stannite-type copper zinc tin selenide | HSE12 | theoretical lowest direct band-gap energy E_dir: 0.936 eV [experimental value: Cu2ZnSnSe4 (tetragonal (kesterite or stannite), I-4): band gap 0.95 eV (300 K, spectroscopic ellipsometry)]
SrGa₃Ge [I4mm, #107] | LDA | theoretical bandgap: 0.00 eV
GeTe(112̄0) (R3m) with a Zr(101̄1) (P6₃/mmc) overlayer | r2SCAN+rVV10 with HSE06 band edges (remark: this method failed a lab check: a barrier's change between two metals on one substrate) | Schottky barrier to the conduction band: 0.33 eV
IrSiS [P2₁, #4] | r2SCAN + SOC | spin splitting of the valence band: 56 meV | conduction band spin-splitting energy: 46 meV | conduction-band spin-splitting constant α: 0.35 eV Å
Mg₅Ag₂In₂ [Cmce, #64] | r²SCAN | EFG tensor eigenvalue Vzz for Ag: -6.10 ×10²¹ V/m² | EFG asymmetry (Ag): 0.31 | EFG tensor eigenvalue Vzz for In: 6.37 ×10²¹ V/m² | EFG asymmetry (In): 0.15 | In quadrupolar coupling constant CQ (absolute value): 119 MHz | highest ν_NQR(In): 19.8 MHz
Li₈Nb₂O₉ [P1̄, #2], interstitial Nb | HSE06 | double donor level (+/2+) above Ev: 3.95 eV | double donor level (+/2+) below Ec: 0.99 eV | donor level (0/+) above Ev: 4.27 eV | donor level (0/+) below Ec: 0.66 eV
Tl3RuBr6 [P21/c] | r2SCAN+rVV10 | Tl 6s PDOS per atom integrated over occupied states: 1.9 | occupied Tl 6s band centre relative to the VBM: -4.37 eV | Tl 6p PDOS per atom integrated over occupied states: 0.9 | Ru 4d PDOS per atom integrated over occupied states: 6.8 | occupied Ru 4d band centre relative to the VBM: -2.22 eV | Br 4p PDOS per atom integrated over occupied states: 5.3
ordered InSb₀.₇₅As₀.₂₅ [P4̄3m, #215] | r2SCAN+rVV10 | average volume per atom: 33.0 Å^3/atom